Within MS2, NbAs (niobium arsenide) [I4_1md] is found to have a volume of 17.4 Å^3/atom. Experimentally, it has a volume of 17.39 Å³/atom (diffraction).
Pa3Co2Ge3 [Cmcm] was studied in r²SCAN, where its volume equals 18.6 Å^3/atom.
Cs2SnF6 [Fm-3m] was studied in r²SCAN, where its volume equals 21.4 Å^3/atom.
Within r²SCAN, CoAlV2O8 [P2] is found to have a volume of 9.0 Å^3/atom.
Rb (rubidium) [Im-3m] (at 1.5 GPa) was studied in GGA-PBEsol, where its volume equals 64.2 Å^3/atom. In the lab, Rb (Im-3m) at ambient pressure shows a volume of 88.14 Å³/atom (77 K, diffraction).
Within GGA-PBEsol, OsO2 [P42/mnm] is found to have a volume of 10.6 Å^3/atom. Experiment gives OsO2 (P42/mnm) a volume of 10.75 Å³/atom (diffraction).
Within GGA-PBEsol, ordered AuAl1.5Ga0.5 [Pn-3m] is found to have a volume of 18.1 Å^3/atom.
Ca5Ge5H2Br14 [P3m1] was studied in vdW-DF-cx, where its volume equals 29.4 Å^3/atom.
ScInN2 [P4/mmm] was studied in GGA-PBEsol, where its volume equals 11.9 Å^3/atom.
alpha-gallium (+0.5% uniaxial strain along [100]) was studied in revPBE+D3(BJ), where its volume equals 19.4 Å^3/atom. In the lab, unstrained Ga (Cmce) shows a volume of 19.47 Å³/atom (diffraction).
Within MACE-MPA-0 (machine-learned potential), Ag2Cd [R-3m] is found to have a volume of 19.1 Å^3/atom.
Within r2SCAN+rVV10, PbCl2 (lead(II) chloride) [Pca2_1] is found to have a volume of 28.4 Å^3/atom. Experimentally, PbCl2 (Pnma) has a volume of 25.91 Å³/atom (diffraction).